DFT results

SrCP$_2$ (R$\bar{3}$m, rhombohedral) was studied in PET-OMat-S (machine-learned potential), where its lowest optical phonon at the zone centre (negative if imaginary) equals 90.16 cm⁻¹.

Pt$_2$TeIBr (Imm2, orthorhombic) was studied in r2SCAN+D4, where its net moment equals 0.00 μB/atom.

Within r2SCAN meta-GGA, Ba$_2$OS (R$\bar{3}$m, rhombohedral) is found to have a share of O p in the valence edge of 26 %.

cubic Laves phase SrIr$_2$ ((001) in-plane biaxial strain of -3%) was studied in DFT (PBEsol), where its density equals 14.40 g/cm³, its mean distance to the nearest neighbour equals 2.777 Å, its shortest distance from Ir to its first shell of neighbours equals 2.620 Å, its longest distance from Ir to its first shell of neighbours equals 2.713 Å and its strain normal to the (001) plane equals 3.806 %.

MoO$_3$·H$_2$O (P$\bar{1}$, triclinic) was studied in HSE06 hybrid DFT, where its calculated least direct gap equals 4.74 eV.

hcp La (P6$_3$/mmc, hexagonal) ((10$\bar{1}$0) in-plane biaxial strain of -1.5%) was studied in DFT (PBEsol) (remark: doubtful), where its mean Fermi velocity equals 3.421 10⁵ m/s.

wurtzite BP (P63mc) (-2.4% biaxial strain in the (11-20) plane) was studied in DFT (PBEsol), where its calculated smallest direct gap equals 2.332 eV. In the lab, BP (F-43m) shows a smallest direct gap of 4.25 eV (film, photo- and electroreflectance).

Within DFT (PBE), MgPd3 (I4/mmm) is found to have a volume of 15.7 Å³/atom.

Within r2SCAN meta-GGA, RuOF$_3$ (Cc, monoclinic) is found to have a volume of 13.2 Å³/atom.

Within r2SCAN meta-GGA, NaBe$_2$(BO$_3$)F$_2$ (R32, rhombohedral) is found to have a volume of 10.1 Å³/atom. In experiments on NaBe2(BO3)F2 (C2), the volume is 10.66 Å³/atom (diffraction).

Within GW (G0W0@r2SCAN), LiAsSe2 (Cc) is found to have a calculated band gap of 1.30 eV. As measured, it has a band gap of 1.06 eV (powder).

Within r2SCAN+U, Cs$_4$Mo$_2$O$_7$(O$_2$) (P1, triclinic) is found to have an electronic permittivity of 2.73, a lowest optical vibration at Γ of 10 cm⁻¹ and a highest vibration at Γ, with the longitudinal shift of 949 cm⁻¹.